Computed values

Cd2In6Sn2AsP9 (C2); r2SCAN+rVV10; bulk modulus 68 GPa
La3RuAg2 (P2/m); DFT-r2SCAN; permittivity at 633 nm (ε1) 1.0; permittivity at 633 nm (ε2) 22
La2Hf2O5Se2 (I4/mmm); DFT-PBEsol; electron effective mass 0.56 electron masses
LaVSe3 (Pnma); DFT-r2SCAN; mean field temperature 826 K; Curie Weiss temperature 826 K; magnon bandwidth 366 meV
Li2TlBiBr6 (R-3); GAM; lowest optical phonon at the zone centre (negative if imaginary) 26.10 cm⁻¹
YMgCo2Ge2 (P-3m1); DFT-r2SCAN; site moments (Y) -0.05 μB; site moments (Co) 0.97 μB
Ca2Sb2S5 (P2_1/c); r2SCAN+rVV10 shifted to the HSE06 gap; computed onset above band gap 0.00 eV; onset of direct absorption at 10 per μm 2.63 eV; direct absorption at 589 nm 0.00 per μm; efficiency of an ideal solar cell 0.5 μm thick by direct absorption 19.5 %
CaY(BO3)(CO3) (P2/c), site: Ca; an estimate of Ce³⁺'s light (PBEsol ΔSCF and a learned potential's force constants); estimated Stokes shift of Ce³⁺ 0.25 eV; estimated width of each of Ce³⁺'s two emission bands at 300 K 207 meV
ZnIn2Se4 (P-42m), under biaxial strain of -1% in the (001) plane; DFT-HSE06; lattice constant a 5.750 Å; lattice constant c 5.796 Å; density 5.294 g/cm³; mean distance to the nearest neighbour 2.519 Å; shortest distance from In to its first shell of neighbours 2.598 Å; longest distance from In to its first shell of neighbours 2.598 Å; vs experiment: unstrained ZnIn2Se4 (defect chalcopyrite, I-4): density 5.44 g/cm³
A15 V3Al; DFT-r2SCAN (remark: doubtful); lowest optical phonon at the zone centre (negative if imaginary) 61.62 cm⁻¹
ThCN (C2/m); DFT-r2SCAN; strongest infrared line 384 cm-1; strongest infrared line's intensity 1032 km/mol; total infrared intensity 3783 km/mol; highest polar longitudinal frequency 613 cm-1
Mn2Cl2BrI (Cm), neutral Cl vacancy (site 1 of 2), 24-atom cell; DFT-r2SCAN; net spin moment of the cell 1 μB; largest spin moment on one atom 4.528 μB
Al3Sc(111)–CuAl2-type Mo2B(101) interface; r2SCAN+rVV10; spacing 1.79 Å
VInF3 (Pm-3m), under biaxial strain of -2% in the (111) plane; PET-OMat-S (machine-learned potential); volume 15.3 Å³ per atom
alpha-Fe; r2SCAN0; spin moment of Fe 3.17 μB; vs experiment: ordered moment 2.18 μB (for Fe, net of 3d and 4s parts, neutron diffraction)
FeAl6 (Cmcm); DFT-r2SCAN; unscreened plasma energy of free electrons 3.26 eV; least unscreened plasma energy over polarisations 1.89 eV; lowest plasmon 17.56 eV; sunlight absorbed by an opaque piece 37 %; daylight through a 10 nm film 10 %; width of hyperbolic range 0.00 eV